Computed values

rutile tin dioxide (SnO2) / r2SCAN, harmonic / ratio of the lowest phonon gap's upper edge to its lower (1 if there is no gap) by r2SCAN: 1.2 / zero-point energy by r2SCAN: 71.6 meV per atom / vibrational entropy at 298 K by r2SCAN: 52.8 J/(mol K); vs experimental value: standard entropy 49 J/(mol K) (tetragonal, 298.15 K)
CsBaSr2Mg7Al9N16 [P1] / r2SCAN, harmonic / ratio of the lowest phonon gap's upper edge to its lower (1 if there is no gap) by r2SCAN: 1 / zero-point energy by r2SCAN: 76.9 meV per atom / vibrational entropy at 298 K by r2SCAN: 580 J/(mol K)
HgZnSn2Sb4 [I-4] / r2SCAN+rVV10, harmonic / ratio of the lowest phonon gap's upper edge to its lower (1 if there is no gap) by r2SCAN: 1.08 / zero-point energy by r2SCAN: 21.8 meV per atom / vibrational entropy at 298 K by r2SCAN: 354.4 J/(mol K)
Pt3Zr5 [P63/mcm] / r2SCAN, harmonic / ratio of the lowest phonon gap's upper edge to its lower (1 if there is no gap) by r2SCAN: 1 / zero-point energy by r2SCAN: 22.0 meV per atom / vibrational entropy at 298 K by r2SCAN: 334.4 J/(mol K)
GaMoGe [P3212], at: A / r2SCAN, harmonic / ratio of the lowest phonon gap's upper edge to its lower (1 if there is no gap) by r2SCAN: 1 / zero-point energy by r2SCAN: 33.9 meV per atom / vibrational entropy at 298 K by r2SCAN: 90.6 J/(mol K) / lowest phonon at A (negative if imaginary) by r2SCAN: 64 cm⁻¹
HoS2H [P21/m] / r2SCAN, harmonic / ratio of the lowest phonon gap's upper edge to its lower (1 if there is no gap) by r2SCAN: 4.36 / zero-point energy by r2SCAN: 81.7 meV per atom / vibrational entropy at 298 K by r2SCAN: 104.8 J/(mol K)
iron orthosilicate spinel (Fe2SiO4) / harmonic phonons (r2SCAN, with PBEsol+U's Born charges) / ratio of the lowest phonon gap's upper edge to its lower (1 if there is no gap) by r2SCAN: 1.03 / zero-point energy by r2SCAN: 76.9 meV per atom / vibrational entropy at 298 K by r2SCAN: 115.5 J/(mol K) / harmonic heat capacity at 298 K by r2SCAN: 125.3 J/(mol K); vs experimental value: standard entropy 140.2 J/(mol K) (298 K, PPMS relaxation calorimetry), heat capacity 130.2 J/(mol K) (γ, spinel, 298 K, from fitted heat capacity equation)
hexagonal Mn5Si3 / r2SCAN, harmonic / ratio of the lowest phonon gap's upper edge to its lower (1 if there is no gap) by r2SCAN: 1 / zero-point energy by r2SCAN: 47.0 meV per atom / vibrational entropy at 298 K by r2SCAN: 191.2 J/(mol K); vs experimental value: standard entropy 57 cal/(mol K) (D88, 298 K)